Within r2SCAN+U and HSE06, rhombohedral PdNi3Mg3O8 [R-3m, no. 166] is found to have a static dielectric constant of 9.4.
Within r2SCAN+U and HSE06, cubic Fe4Cu3NdO12 [Im-3, no. 204] is found to have a static dielectric constant of 21.2.
MgZnSi2P4 [I-4] was studied in r²SCAN, where its static dielectric constant equals 10.7.
Within r2SCAN and HSE06, triclinic AuPdF5 [P-1, no. 2] is found to have a static dielectric constant of 4.8.
When Hf0.5Zr0.5O2 (alloy, mixed orthorhombic/tetragonal) is measured, the static permittivity is 61 (298 K, 10 nm ALD film, oxygen-deficient (0.1 s ozone dose), 1 kHz, zero bias, small-signal capacitance). ZrHfO4 [I4_1/a, no. 88] was studied in r²SCAN, where its static dielectric constant equals 74.2.
Within r²SCAN, orthorhombic Ca3B2O6 [Pnnm, no. 58] is found to have a static dielectric constant of 7.9.
Within r²SCAN, monoclinic Mg2Sr3BaP4 [Cm, no. 8] is found to have a static dielectric constant of 14.5.
trigonal PbMgSe2 [P-3m1, no. 164] was studied in PBEsol (remark: doubtful), where its static dielectric constant equals 39.1.
Within PBEsol, cubic NbAlSrBaO6 [F-43m, no. 216] is found to have a static dielectric constant of 26.9.
Ba2CoO4 [P21/c] was studied in r2SCAN+U and HSE06, where its static dielectric constant equals 17.1.
Within r²SCAN, SrMgP2O7 [P21/c] is found to have a static dielectric constant of 7.0.
triclinic YPSe2S2 [P-1, no. 2] was studied in r2SCAN and r2SCAN+rVV10, where its static dielectric constant equals 8.6.
tetragonal Cr2CuO4 [I4_1/amd, no. 141] was studied in HSE06, where its static dielectric constant equals 14.1.
Within r2SCAN and r2SCAN+rVV10, monoclinic SnPt2S6 [C2/m, no. 12] is found to have a static dielectric constant of 12.4.
Within PBEsol, monoclinic CdMg2S3 [Cc, no. 9] (constrained to the Mg2ZnS3 lattice) is found to have a static dielectric constant of 6.9.
Within r2SCAN+D3(BJ), KLiPdCl6 [P312] is found to have a static dielectric constant of 5.7.
cubic SnK8Sb4 [Fd-3m, no. 227] was studied in r2SCAN and r2SCAN+rVV10, where its static dielectric constant equals 8.8.
monoclinic SnBaS2 [Pm, no. 6] was studied in r2SCAN and r2SCAN+rVV10, where its static dielectric constant equals 18.5.
Within PBEsol, monoclinic TiZr2Mg3N6 [C2/m, no. 12] is found to have a static dielectric constant of 143.4.
monoclinic InSr2F7 [P2_1/c, no. 14] was studied in r²SCAN, where its static dielectric constant equals 8.0.
Within r2SCAN+U and HSE06, triclinic Fe3Ba2O8 [P-1, no. 2] is found to have a static dielectric constant of 19.2.
monoclinic ZnHg2MgCd2S6 [Cm, no. 8] was studied in PBEsol (remark: doubtful), where its static dielectric constant equals 11.5.
Within r2SCAN and HSE06, trigonal IrPdCaO6 [P-31c, no. 163] is found to have a static dielectric constant of 14.9.
rhombohedral Zr2Pt2GeSn [R3m, no. 160] was studied in PBEsol, where its static dielectric constant equals 21.0.
In experiments on AlN (F-43m), the static permittivity is 8.07 (film, from the ellipsometric dielectric function). cubic AlN [F-43m, no. 216] (uniaxial [110] strain of -2%) was studied in PBEsol, where its static dielectric constant equals 8.5.
Within PBEsol, orthorhombic NbAg3Se2Te2 [Cmm2, no. 35] is found to have a static dielectric constant of 7.5.
Within r²SCAN, Ho3CuSiS7 [P63] is found to have a static dielectric constant of 15.2.
Experimentally, Ba(Tb0.5Nb0.5)O3 (alloy, complex perovskite) has a static permittivity of 39 (at microwave frequency). tetragonal NbTbBa2O6 [I4/m, no. 87] was studied in RPBE, where its static dielectric constant equals 73.0.
orthorhombic ZnSiO3 [Ibam, no. 72] was studied in r²SCAN, where its static dielectric constant equals 6.0.
trigonal IrGaYO6 [P-31c, no. 163] was studied in r2SCAN and HSE06, where its static dielectric constant equals 21.2.
monoclinic Li3B3As2O9 [P2_1/c, no. 14] was studied in r2SCANh, where its static dielectric constant equals 9.8.
Within r2SCAN+rVV10 and HSE06, C13H14Cl2CoN2 [Imm2] is found to have a static dielectric constant of 3.8.